| formula | symmetry | case | expt. | method | remark | result |
|---|---|---|---|---|---|---|
| Sr2Ir(OH)8 | P2_1/c, #14 | (100)-oriented surface, H (out of OH) termination above O, H, O (out of OH) and Sr | - | DFT (r2SCAN) | - | outer atoms move out from slab middle (H) 0.25 Å |
| Ag2CdO4 | I4_1/amd, #141 | p-type carriers | - | r2SCAN with spin–orbit coupling | The undoped crystal's own electrons and holes change the coefficient by 10 μV/K or more up to 10¹⁸ per cm³ at 600 K and up to 10²⁰ at 900 K, and the second set's often at heavier doping and lower temperature too. Those values, of which some even have their sign reversed, hang on the gap, and on giving electrons and holes the same relaxation time. r2SCAN usually makes a gap too narrow. HSE06 gives these bands a gap of 1.99 eV | Seebeck coefficient at 900 K (doping 1e+18 per cm³) -170 μV/K; Seebeck coefficient at 900 K (doping 1e+19 per cm³) 145 μV/K; Seebeck coefficient at 900 K (doping 1e+20 per cm³) 451 μV/K; Seebeck coefficient at 900 K (doping 1e+21 per cm³) 268 μV/K |
| BaPd2Sb2 | I4/mmm, #139 | - | - | r2SCAN+rVV10 | - | absorption of a small sphere in water (400 to 700 nm) 22 μm²/μm³; absorption of a small sphere in water (700 to 1350 nm) 9.6 μm²/μm³ |
| InAsO4·H2O | P-1, #2 | - | - | DFT (r2SCAN) | without LO-TO splitting | highest zone-center phonon 3385 cm-1 |
| thiogallate-type cadmium aluminum selenide | - | - | band gap = 3.08 eV (13 K, optical energy gap) | hybrid DFT (HSE06) | - | calculated band gap 3.13 eV |
| MgGa2Ge2 | P-3m1, #164 | - | - | r2SCAN+rVV10 | - | formation energy -0.03 eV/atom |
| SrPdSn2 | Cmcm, #63 | - | - | DFT (r2SCAN) | - | permittivity at 633 nm (ε1) -1.9; permittivity at 633 nm (ε2) 12 |
| La2ZnAl3 | Fmmm, #69 | - | - | DFT (r2SCAN) | - | density 4.80 g/cm³ |
| Sr2MgNiIn6 | P-3m1, #164 | - | - | DFT (r2SCAN) | - | states at the Fermi level per eV per atom of its element (Sr 4d) 0.47; states at the Fermi level per eV per atom of its element (Ni 3d) 0.49; states at the Fermi level per eV per atom of its element (In 5s) 0.075; states at the Fermi level per eV per atom of its element (In 5p) 0.40 |
| Li3PrPm2Te6 | C2/m, #12 | - | - | r2SCAN+rVV10 | - | electron effective mass 0.38 m_e |
| Ag5Pd2F12 | P-1, #2 | - | - | hybrid DFT (HSE06) | - | sizes of the largest moments within atomic spheres (Pd) 0.65 μB; sizes of the largest moments within atomic spheres (Ag) 0.58 μB; sizes of the largest moments within atomic spheres (F) 0.12 μB |
| Tl5AsTe | P2_1/m, #11 | - | - | r2SCAN+rVV10 | - | volume 32.0 Å³/atom |
| NiWSe2Cl2 | P3m1, #156 | temperature: 300, mass of: Ni, mass: 140.0 | - | Boltzmann equation in r2SCAN+rVV10, with Ni's mass set to 140 | - | mean width of the phonons, as a share of their frequency, at 300 K by the Boltzmann equation in r2SCAN, with one element's mass changed 0.75 %; share of the lattice thermal conductivity that is tunnelling between modes at 300 K by the Boltzmann equation in r2SCAN, with one element's mass changed 0.45 %; share of the heat-carrying phonons' scattering that is by four-phonon collisions at 300 K by the Boltzmann equation in r2SCAN, with one element's mass changed 4.1 %; free path beyond which half of the heat is carried at 300 K by the Boltzmann equation in r2SCAN, with one element's mass changed 80.7 nm |
| Ba2MgB2O6 | R-3m, #166 | Ga(B) defect, 1 in 8 | - | DD-PBE0 | - | calculated widest gap near the Fermi level 7.024 eV; calculated gap between filled and empty levels 7.024 eV |
| FrHg2F7 | Cmmm, #65 | - | - | hybrid DFT (HSE06) | - | sizes of the largest moments within atomic spheres (Hg) 0.32 μB; sizes of the largest moments within atomic spheres (F) 0.25 μB |
| D022 VPt3 | I4/mmm, #139 | +1% biaxial strain in the (100) plane | unstrained VPt3 (I4/mmm): volume = 14.58 Å³/atom (diffraction) | MACE-MPA-0 (machine-learned potential) | - | volume 15.1 Å³/atom |
| GaB2As3 | P6_3mc, #186 | on the lattice of AlB2As3 | - | hybrid DFT (HSE06) | - | calculated smallest direct gap 0.963 eV |
| RuAsTe | P21 | - | - | DFT (r2SCAN) | - | mean Bader charge (Ru) -0.02 e; mean Bader charge (As) -0.07 e; mean Bader charge (Te) 0.09 e |
| rhombohedral RbTmO2 (10-14) grown on tetragonal GeO2 (110) | - | - | - | r2SCAN+rVV10 | - | work of separation 1.21 J/m²; shortest distance across 1.76 Å; interface dipole -3.56 eV |
| MnGa2MoO6 | C2/c | - | - | r2SCAN+U and HSE06 | - | static dielectric constant 12.1 |
| Sc5Sn3Se | P6_3/mcm, #193 | - | - | DFT (r2SCAN) | - | absorption of a small sphere in water (400 to 700 nm) 15 μm²/μm³; absorption of a small sphere in water (700 to 1350 nm) 5.2 μm²/μm³ |
| Er4Co3Ga16 | P4/mmm | - | - | DFT (r2SCAN) | - | plasma frequency 2.73 eV; rms Fermi velocity 5.64 ×10⁵ m/s; resistivity times mean free path 39.4 ×10⁻¹⁶ Ω m²; lowest plasma frequency 1.55 eV; highest plasma frequency 3.16 eV; resistivity times mean free path along best axis 30.4 ×10⁻¹⁶ Ω m² |
| In3Ga2Al2Sb7 | I-4m2, #119 | - | - | PET-OMAD-S (machine-learned potential) | - | lowest optical phonon at the zone centre (negative if imaginary) 30.73 cm⁻¹ |
| Sr2RuGa3 | P6_3/mmc, #194 | - | - | DFT (r2SCAN) | - | volume 21.6 Å³/atom |